Task: estimate the r²SCAN result for Ti₂CdC (#194).
Answer: intrinsic resistivity at 300 K 16.0 μΩ-cm

Q: What does GGA-PBEsol give for TaMoSi4C6 (P3m1) (remark: without LO-TO splitting)?
A: The highest phonon wavenumber at q = 0 (without LO–TO splitting) is 799 1/cm.

Q: What does r2SCAN+rVV10 give for AuInS₂ (#72)?
A: The calculated E_g is 1.79 eV.

Task: estimate the r²SCAN result for CsAgRu₂O₈ (#148).
Answer: magnetic moment per atom 0.17 μ_B/atom

Task: estimate the r²SCAN result for Mg₃PdIn₃Ge₂ (#189).
Answer: ε″ (interband, 0.5 eV) 10, ε″ (interband, 0.75 eV) 39, ε″ (interband, 1 eV) 29, ε″ (interband, 1.25 eV) 41, ε″ (interband, 1.5 eV) 50 and ε″ (interband, 2 eV) 34

Q: What does r²SCAN give for V₂MoCrN₄ (#187) (at the lattice parameters of Ta₂MoCrN₄)?
A: The calculated E_g is 0.00 eV.

Task: estimate the r2SCAN+rVV10 result for wurtzite GaAs (P63mc).
Answer: cell volume per atom 22.5 Å³/atom
When GaAs (F-43m) is measured, the volume is 22.59 Å³/atom (diffraction).

Q: What does HSE06+D3 give for CdI2-type hafnium(IV) sulfide (under an applied pressure of 2 GPa) (remark: without LO-TO splitting)?
A: The highest phonon wavenumber at q = 0 (without LO–TO splitting) is 348 1/cm.
Measurements on HfS2 (1T, P-3m1) at ambient pressure find a highest zone-centre phonon of 340.2 cm⁻¹ (300 K, Raman scattering).

Task: estimate the DD-RSH-CAM result for a N vacancy defect in ScGa₃N₄ (#8) (Wyck. 2a, frac. coords. 0.06 0 0.71) (remark: further charges may be stable).
Answer: (+3/+2) defect level above the top of the valence band 0.93 eV, (+3/+2) defect level below the bottom of the conduction band 2.81 eV, (+2/+1) defect level above the top of the valence band 1.24 eV, (+2/+1) defect level below the bottom of the conduction band 2.50 eV, (+1/0) defect level above the top of the valence band 3.21 eV and donor ionization energy (+1/0) 0.53 eV

Q: What does GGA-PBEsol give for Rb2AuCuSe2 (C2/m) (-1% uniaxial strain along [001])?
A: The strain energy is 0.455 meV/atom and the stress along the uniaxial loading direction (positive for tension) is -0.443 GPa.

Q: What does HSE06 give for YIn₂PuSe₄ (#10)?
A: The calculated E_g is 1.43 eV.

Task: estimate the r²SCAN result for a (120)-oriented surface of CsRh₃O₆ (#81).
Answer: surface energy per unit area 0.72 J m-2